First-principles data

crystal	symmetry	system	functional	remark	result	expt.
SrZrSiO5	No. 15	-	r2SCAN	-	mean Bader atomic volume of strontium 17.0 Å³; mean Bader atomic volume of zirconium 10.0 Å³; mean Bader atomic volume of silicon 2.9 Å³; mean Bader atomic volume of oxygen 15.6 Å³	-
C20H20CuN10O8	No. 2	-	HSE06	-	max abs(m) in Cu atomic spheres 0.76 μB	-
Tl2InGaCl6	No. 148	-	r²SCAN+rVV10 shifted to the HSE06 gap	-	refractive index in the long-wavelength limit 2.03; electronic contribution to the dielectric constant 4.14; refractive index n (λ = 589 nm) 2.13; birefringence Δn at long wavelengths 0.058; birefringence at a wavelength of 589 nm 0.078; Abbe value 14	-
Cs3Hg2CdCl9	No. 164	-	r²SCAN+rVV10	-	hull distance 7 meV/atom; cohesion energy 2.75 eV per atom; volumetric mass density 4.68 g cm⁻³; DFT+SOC formation energy -1.611 eV per atom	-
Ca4SbBr5	No. 12	-	r2SCAN	-	electron effective mass 0.48 m₀	-
orthorhombic MoO3	-	-	r²SCAN+rVV10	-	atomic volume 12 Å³/atom	volume 12.69 Å³/atom (diffraction)
InGa2Al2As5	No. 119	-	PBEsol+D3(BJ)	-	enthalpy of formation -0.3 eV per atom	-
Ti6RhSn2	No. 189	-	r2SCAN	-	V_zz at the Rh nucleus 18.5 ×10²¹ V/m²; asymmetry parameter η of the Rh EFG tensor 0.00; V_zz at the Sn nucleus 18.7 ×10²¹ V/m²; asymmetry parameter η of the Sn EFG tensor 0.00	-
CsLaTl2I6	No. 146	-	MS1	-	theoretical energy gap 3.2 eV	-
Sc3Au4Ga4	No. 71	-	r2SCAN	-	absorption cross section per particle volume (C_abs/V) for a small sphere immersed in water, 400 to 700 nm 15 μm²/μm³; absorption cross section per particle volume (C_abs/V) for a small sphere immersed in water, 700 to 1350 nm 5.7 μm²/μm³	-
Zr2Fe5GaB2	P4/mbm	-	r2SCAN	-	largest on-site spin moment (sphere-integrated) 2.25 μB; energy of the most stable non-altermagnetic spin configuration with respect to the most stable altermagnetic one -4.7 meV per magnetic atom	-
Cu2HgSnSe3S	No. 8	mercury vacancy, in the growth environment that most promotes this defect	r²SCAN with HSE06 band edges	further charges may be stable	formation energy (charge 0, Fermi level at VBM) 1.55 eV; formation energy (charge -2, Fermi level at VBM) 1.84 eV	-
Hf5Mn4Ag	No. 123	-	r2SCAN	-	net spin moment with SOC 5.21 μB per formula unit	-
Pb/SiGe(001) contact	-	-	r2SCAN	-	interface energy 0.69 J m-2	-
PtNi6Ge	No. 187	neutral interstitial nitrogen, simulation box of 24 atoms	HISS	-	density of states N(E) averaged over approximately E_F ± 0.4 eV 0.238 states/eV per atom; spin polarization near the Fermi level -7.67 %; total spin magnetic moment of the cell 11.33 μB; maximum spin magnetic moment on a single atom 0.947 μB	-
SrMg2Au	No. 63	-	r2SCAN	-	maximum ρλ over the transport axes 23.8 ×10⁻¹⁶ Ω m²	-
InGaAl2Sb4	No. 115	-	PBEsol	-	atomic volume 30 Å³/atom	-
LaAgSi	No. 119	-	MACE-MPA-0 (machine-learned potential)	-	lowest zone-center optical phonon frequency (negative if imaginary) 70.99 1/cm	-
Y6ZnSb2	P-62m	-	r²SCAN+rVV10	-	stiffness coefficient c11 116 GPa; stiffness coefficient c12 40.5 GPa; stiffness coefficient c13 43.3 GPa; stiffness coefficient c33 86.7 GPa; stiffness coefficient c44 46.2 GPa	-
(10-1) Hf4Pt2In5 surface	No. 10	-	r2SCAN	-	WF 4.4 eV	-
perovskite HoGaO3	-	-	r2SCAN	-	rms vibrational amplitude of holmium along a single axis at T = 0 K 0.030 Å; rms vibrational amplitude of gallium along a single axis at T = 0 K 0.034 Å; rms vibrational amplitude of oxygen along a single axis at T = 0 K 0.053 Å	-
Pt6SnSb	No. 123	-	r2SCAN	-	shear modulus μ 44.4 GPa; E-modulus 125 GPa; Poisson ratio (ν) 0.40; volumetric mass density 17.8 g cm⁻³; bulk modulus under hydrostatic loading 213 GPa; universal elastic anisotropy index 0.01	-
ScSbSe2Te	No. 1	neutral scandium vacancy (next to 3 Se and 3 Te), relative to the pure elements, supercell of 40 atoms	rVV10	-	ΔE_f 4.7 eV	-
Ca2BiF	P21/c	-	r2SCAN	-	atomic volume 26 Å³/atom	-